| Crystal | Symmetry | System | Method | Volume [Å³ per atom] | measured |
|---|---|---|---|---|---|
| AuCaSb | P6_3mc | biaxially strained by +0.8% in the (10-10) plane | r2SCAN | 25.5 | unstrained AuCaSb (P63/mmc): volume 23.85 Å³/atom (diffraction) |
| AlWSiON3 | P3m1 | - | r2SCAN | 10.8 | - |
| GaPdMgLi | F-43m | - | r²SCAN+rVV10 | 15.2 | - |
| IO2 | P21/c | - | r²SCAN+rVV10 | 15.8 | volume 16.22 Å³/atom (298 K, diffraction) |